* alpha-Si3Ta5 (I4/mcm): r²SCAN axial thermal expansivity (1/a)(da/dT) at 300 K 5.3 ppm/°C, coefficient of linear thermal expansion (CLTE) parallel to b at 300 K 5.3 ppm/°C, αc(300 K) 6.7 ppm/°C; vs measured: linear thermal expansion coefficient = 5.5 10⁻⁶/K (T2, along a, 293 to 1273 K), linear thermal expansion coefficient = 8 10⁻⁶/K (T2, along c, 293 to 1273 K)
* rhombohedral perovskite CuLaO3: r²SCAN axial thermal expansivity (1/a)(da/dT) at 300 K 4.9 ppm/°C, coefficient of linear thermal expansion (CLTE) parallel to b at 300 K 4.9 ppm/°C, αc(300 K) 19.9 ppm/°C
* Fe2AlB2 (Cmmm): r²SCAN axial thermal expansivity (1/a)(da/dT) at 300 K 6.4 ppm/°C, coefficient of linear thermal expansion (CLTE) parallel to b at 300 K 7.0 ppm/°C, αc(300 K) 8.1 ppm/°C; vs measured: linear thermal expansion coefficient = 13.5 10⁻⁶/K (polycrystal, 295 to 1348 K, dilatometry)
* CrNb4S8 (P63/mmc): r²SCAN axial thermal expansivity (1/a)(da/dT) at 300 K 6.7 ppm/°C, coefficient of linear thermal expansion (CLTE) parallel to b at 300 K 6.7 ppm/°C, αc(300 K) 13.2 ppm/°C